L12 Fe<sub>3</sub>Pd (#221), (111) face, slab thickness = 8.6 Å by r²SCAN => workfunction 4.75 eV
tetragonal Br1 Mo1 Na3 O4 (#129) by r2SCAN+U => heat of formation -2.06 eV atom⁻¹
orthorhombic N3 Nb1 S3 Ta2 (#59) by G0W0 with spin-orbit coupling => calculated bandgap energy 1.34 eV
orthorhombic F2 Fe1 O3 Ru1 (#38) by r²SCAN => heat of formation -1.60 eV atom⁻¹
orthorhombic Ac1 Ba1 Tl2 (#38), spin polarization neglected by r²SCAN => V/N 38.9 A^3/atom
rock-salt lithium chloride (#225) by PBEsol => polycrystalline Poisson's ratio ν (Hill average) 0.223, aggregate compressional wave velocity V<sub>P</sub> 5.569 km/s, speed of sound (shear waves, polycrystal) 3.323 km/s, θ<sub>D</sub> from elastic constants 432.8 K; vs expt.: Poisson's ratio 0.245 (298 K), longitudinal speed of sound 5.26 km/s (298 K), transverse speed of sound 3.108 km/s (rock salt, 300 K, Hill average of measured single-crystal constants, ultrasonic pulse), Debye temperature 422 K (calorimetric, low-temperature limit)
cubic O4 Pb1 Zn2 (#227) by r²SCAN => density 7.84 g/cm3, energy relative to competing phases 48 meV atom⁻¹, atomisation energy per atom 3.75 eV atom⁻¹, electronic density of states at the Fermi level N(E<sub>F</sub>) 0.03 per eV per atom
tetragonal La1 Na1 (#129) by r²SCAN => V/N 37.2 A^3/atom
Rb2CuP (Cmcm), gap: HSE06, wavelength: 589, thickness: 500 by r2SCAN+rVV10 with independent particles and HSE06's gap, at long wavelengths => static refractive index in the independent-particle approximation 2.40, zero-frequency birefringence at the independent-particle level 0.324
hexagonal Y2O2S (P-3m1), temperature: 300, grain: 20 by r²SCAN => r2SCAN Boltzmann-transport lattice thermal conductivity κ<sub>l</sub> along the best-conducting direction at 300 K 17.54 W m-1 K-1, directionally averaged lattice thermal conductivity κ<sub>l</sub> at 300 K for a monoisotopic composition (Peierls–Boltzmann equation, r2SCAN) 15.94 W m-1 K-1, four-phonon (4ph) share of scattering among the phonons responsible for heat transport at 300 K from the Peierls–Boltzmann equation in r2SCAN 3 %, thermal-conductivity-weighted median phonon mean free path at 300 K from r2SCAN BTE calculations 57.5 nm
cubic gallium monophosphide by PBEsol on HSE06 bands+SOC => 300 K electron mobility averaged over x, y and z 277.9 cm²/Vs, mean electron mobility in the plane of strain at 300 K 277.9 cm²/Vs, electron mobility μ<sub>e</sub> normal to the strain plane at 300 K 277.9 cm²/Vs, 300 K hole mobility μ<sub>p</sub>, avg. over crystal directions 240.8 cm²/Vs, μ<sub>h</sub> (strain-plane average, 300 K) 240.8 cm²/Vs, μ<sub>h</sub> (300 K, perpendicular to the strained plane) 240.8 cm²/Vs; vs expt.: electron mobility 250 cm²/(V s) (300 K, handbook's upper value for pure samples), hole mobility 135 cm²/(V s) (295 K, Hall mobility)
cubic F6 Hf1 V1 (#225) by r2SCAN+U => calculated bandgap energy 3.07 eV
orthorhombic Co1 Ga2 Mn5 (#25) by r²SCAN => calculated bandgap energy 0.00 eV
monoclinic Al2 Ga1 In1 O6 (#8) by PBE => effective mass of electrons 0.29 m_0
T-lanthanum copper oxide (#139), double counting: following, kelvin: 600 by PBEsol+DMFT at 600 K => share of the density of states projected onto magnetic ions at the poorer gap edge in dynamical mean-field theory (0 if there is no gap or a wide band sets it) 60 %
rhombohedral gold(III) oxide chloride (#148) by PBE => calculated bandgap energy 0.97 eV
AgBiSnSe3 (P3m1) by HSEsol => calculated direct gap E<sub>g</sub>^dir 0.57 eV, density 7.48 g/cm3, energy relative to competing phases 25 meV atom⁻¹
EuY2Pt2 (R-3) by r²SCAN => magnetic moment per atom 1.49 μ_B/atom
orthorhombic Ca1 Na1 O4 V1 (#63) by r²SCAN => density 3.05 g/cm3, atomisation energy per atom 5.59 eV atom⁻¹
orthorhombic plumbous sulfate (#63) by r²SCAN => heat of formation -1.58 eV atom⁻¹; vs expt.: PbSO4 (II): formation enthalpy -219.5 kcal/mol, or -1.5864 eV/atom (298 K)
half-Heusler TiPtGe by LDA => heat of formation -0.90 eV atom⁻¹
trigonal Al1 In1 N3 Sc1 (#156), Al<sub>In</sub><sup>0</sup> defect, cell size N<sub>atoms</sub> = 24 by HSE06 => calculated widest DOS gap near the Fermi level E<sub>F</sub> 2.792 eV, calculated electronic gap between occupied and empty levels 2.792 eV
tetragonal Cl6 K2 Sn1 Sr1 (#123) by MACE-MPA-0 (machine-learned potential) => lowest zone-centre optic mode frequency (negative when imaginary) -43.81 cm⁻¹
PaN2 (C2/m) by r²SCAN => heat of formation -1.49 eV atom⁻¹